formula, space group, method, result, experiment
PaBi2Cs2S6, C2/m, r2SCAN+rVV10, computed Eg^dir 0.81 eV; computed electronic band gap Eg with SOC included 0.09 eV, -
PbKRbBr4, I4mm, HSE06, computed Eg^dir 2.77 eV; computed electronic band gap Eg with SOC included 1.88 eV; computed smallest direct gap including spin–orbit coupling (SOC) 1.88 eV, -
SnCo4Se8, F-43m, HSE06, computed Eg^dir 0.46 eV; computed electronic band gap Eg with SOC included 0.31 eV; computed smallest direct gap including spin–orbit coupling (SOC) 0.31 eV, -
cadmium pyroborate, P-1, r²SCAN, computed Eg^dir 3.18 eV, -
wurtsalt ZnZrN2, P3m1, HSE06, computed Eg^dir 3.96 eV; computed electronic band gap Eg with SOC included 3.23 eV; calculated density 6.26 g/cm^3; signed distance to the hull of all other phases (positive above) -38 meV per atom, -
YNaP4O12, P21/c, HSE06, computed Eg^dir 7.72 eV; computed electronic band gap Eg with SOC included 7.72 eV, -
NiCu2Cs2F6, C2/m, HSE06, computed Eg^dir 3.30 eV, -
TaO5As, P4/n, HSE06, computed Eg^dir 5.65 eV; computed electronic band gap Eg with SOC included 5.35 eV; computed smallest direct gap including spin–orbit coupling (SOC) 5.62 eV, -
Mg(ClO3)2·6H2O, P21/c, HSE06, computed Eg^dir 7.48 eV; computed electronic band gap Eg with SOC included 7.48 eV, -
Ti2Ca3O7, Imm2, HSE06, computed Eg^dir 4.22 eV; computed electronic band gap Eg with SOC included 3.73 eV, "Ti2Ca3O7 (Cmc21): band gap 3.94 eV (single crystal, 300 K, optical absorption)"
Sn2Ca3Sr, Pmc21, HSE06, computed Eg^dir 0.59 eV; computed electronic band gap Eg with SOC included 0.55 eV; computed smallest direct gap including spin–orbit coupling (SOC) 0.55 eV, -
Zn2GeSiP4, I-4, GW (G0W0@r2SCAN), computed Eg^dir 2.18 eV; spectral weight of the quasiparticle peak at the VBM 0.77; CBM quasiparticle weight Z 0.79; computed electronic band gap Eg with SOC included 2.05 eV; computed smallest direct gap including spin–orbit coupling (SOC) 2.18 eV, -